First-principles data

Experiment gives bulk TeO3 (VF3-type rhombohedral (phase I, beta-TeO3), R-3c) a band gap of 3.25 eV (powder). When the (10-10) surface of TeO3 (R-3c) (5.7 Å film) is calculated with HSE06, the theoretical band gap is 2.52 eV.

When ordered ZnS0.4Se0.4Te0.2 (R3m) is calculated with r2SCAN+D3(BJ), the hole mass (harmonic mean over directions) is 0.322 m_e.

We ran r2SCAN+rVV10 with independent particles and HSE06's gap on AlZnSbTe (R3m) and found that its spread of the onset of absorption between polarisations is 0.39 eV, its electronic permittivity by independent particles is 8.58, its limiting solar efficiency of a film 500 nm thick is 14.7 % and its absorption coefficient at 589 nm is 0.22 per μm.

When rubidium potassium chloride (Rb5KCl6) (C2/m) is calculated with r2SCAN+rVV10, the energy above hull is 7 meV/atom, the cohesive energy is 3.35 eV/atom and the density is 2.74 g/cm³.

Experiment gives MgBa2B2O6 (R-3m) a volume of 12.38 Å³/atom (diffraction). When MgBa2B2O6 (R-3m) is calculated with r2SCAN, the volume is 12.4 Å³/atom.

When calcium zirconium arsenide (CaZrAs) (P4/nmm) is calculated with r2SCAN, the resistivity times mean free path along worst axis is 728 ×10⁻¹⁶ Ω m².

When the Li_Zn–Li_Zn center in indium gallium zinc oxide (InGaZnO4) (P2/m) (an ordered alloy) is calculated with HSE06 (remark: the host may rearrange around Li_Zn–Li_Zn(+1); a lower state of Li_Zn–Li_Zn(+1) may be missing), the binding energy (positive if they attract) (Li_Zn(0) + Li_Zn(+1) → Li_Zn–Li_Zn(+1)) is 0.52 eV.

We ran rVV10 on ordered Nb0.5Ta0.5S1.5Te0.5 (P3m1) and found that its lowest optical phonon at the zone centre (negative if imaginary) is 19.85 cm⁻¹.

We ran r2SCAN+rVV10 on BAsO3 (P2_1/c) and found that its mean phonon frequency (B) is 892 cm-1, its mean phonon frequency (As) is 232 cm-1 and its mean phonon frequency (O) is 503 cm-1.

When Ga7P4Sb3 (R3m) is calculated with PET-OMat-S (machine-learned potential), the lowest optical phonon at the zone centre (negative if imaginary) is 29.88 cm⁻¹.

We ran PBE0 on C on N's site next to interstitial H in Si2N2O (Cmc21) and found that its binding energy (positive if they attract) (C_N(-1) + H_i(+1) → C_N–H_i(0)) is 2.80 eV.

When the Y-Mg-Au-Zn compound Y3Mg3Au2Zn (P-62m) is calculated with r2SCAN, the elastic constant (C11) is 100 GPa, the elastic constant (C12) is 48.5 GPa, the elastic constant (C13) is 62.6 GPa, the elastic constant (C33) is 88.6 GPa and the elastic constant (C44) is 48.7 GPa.

We ran r2SCAN on ordered Ba0.8Ca0.2F2 (I4/m) (at 300 K) and found that its lattice thermal conductivity is 2.2 W/(m K), its isotopically pure lattice thermal conductivity is 2.2 W/(m K), its lattice thermal conductivity in 100 nm grains is 1.6 W/(m K), its lattice thermal diffusivity is 1.1 mm²/s, its isochoric heat capacity is 2.08 MJ/(m³ K) and its heat capacity weighted anharmonic linewidth percent of frequency is 4.8.

When the (001) surface of juangodoyite Na2Cu(CO3)2 (P21/c) (ending in NaO over CO, from the bulk band edges) is calculated with r2SCAN, the surface electron affinity is 4.37 eV.

We ran r2SCAN on LiAlSiS4 (I222) and found that its density is 1.94 g/cm³, its energy above competing phases is 35 meV/atom and its cohesive energy is 4.23 eV/atom.

When ordered Cd0.2Zn0.8Se0.8Te0.2 (R3m) (+1.6% biaxial strain in the (11-20) plane, other dimensions held) is calculated with r2SCAN, the lowest optical phonon at the zone centre (negative if imaginary) is 27.65 cm⁻¹.